First-principles data

pseudo-hollandite TlCr₅Se₈ by HSE06+D3 (remark: D3 may have made this false) => volume 21.0 Å³/atom [measured: volume = 20.76 Å³/atom (diffraction)]
Ba₂CN₂Br₂ [#12] by LDA => mean electronic relative permittivity 3.447, long-wavelength refractive index (mean over directions) 1.857
Y3Mg3PdPtCu [P-6] by r²SCAN => bulk modulus 76 GPa
K3Dy2ErO6 [C2/m] by r²SCAN => electron mass (at 15° from the normal to the ab plane) 0.66 m_e, electron mass (across that direction) 0.67 m_e
strontium aluminum arsenide Sr₅Al₂As₆ [#55] by r²SCAN+rVV10 (remark: without LO-TO splitting) => highest zone-center phonon 351 cm-1
non-crystalline In–Ga–O (22.8 at.% In, 17.2 at.% Ga and 60 at.% O) by r²SCAN+rVV10 (remark: a learned potential made the glass; this method failed its lab check; its conductivities tend to be low) => Allen-Feldman thermal conductivity (100 K) 0.455 W/(m K), Allen-Feldman thermal conductivity (150 K) 0.596 W/(m K), Allen-Feldman thermal conductivity (200 K) 0.691 W/(m K), Allen-Feldman thermal conductivity (250 K) 0.755 W/(m K), Allen-Feldman thermal conductivity (400 K) 0.855 W/(m K), Allen-Feldman thermal conductivity (500 K) 0.884 W/(m K)
L21 Co₂HfSi by r²SCAN => density 10.39 g/cm³, energy above competing phases 70 meV/atom, cohesive energy 5.69 eV/atom, states at Fermi level 0.17 per eV per atom
Cd2Pd6B [Fm-3m] by PET-MAD-S 1.6 (machine-learned potential) => bulk modulus 145 GPa
Th3P4-type La₃Se₄ by HSE06+D3 => volume 25.1 Å³/atom [measured: volume = 26.45 Å³/atom (diffraction)]
BaPtZn3 [Imma] by r²SCAN => elastic constant (C44) 11.4 GPa, elastic constant (C55) 69.2 GPa, elastic constant (C66) 16.3 GPa
Rb₆OCl₄ [#167] by r²SCAN+rVV10 => volume 32.0 Å³/atom
sodium silver manganese bromide Na₂AgMnBr₆ [#1] by r²SCAN+U+rVV10 => nearest neighbours (Mn–Br) 2.58 Å, nearest neighbours (Ag–Br) 2.70 Å, nearest neighbours (Na–Br) 2.88 Å
HfRhCoGa intermetallic [#216] by GGA-PBEsol => lowest optical phonon at the zone centre (negative if imaginary) 178.8 cm⁻¹
LaMg₈Al₄ intermetallic [#139], (1 1 1) slab by r²SCAN => surface energy 0.83 J/m2
Ca2Mn3O8 [C2/m] by r²SCAN+U => effective density of valence states at 300 K 3.5e+20 per cm³, distance to the next valence band of its spin 0.04 eV, distance to the valence top of the other spin 0.33 eV
indium sulfide In₂S₃ [#167] by r²SCAN shifted to the HSE06 gap => refractive index at long wavelengths 2.74, electronic permittivity 7.50, refractive index at 589 nm 3.04, birefringence at long wavelengths 0.027, birefringence at 589 nm 0.051, onset of direct absorption at 1 per μm 1.87 eV [measured: In2S3 (I41/amd): electronic permittivity = 6.5; In2S3 (γ, P-3m1): refractive index = 2.84 (300 K, Sb-doped)]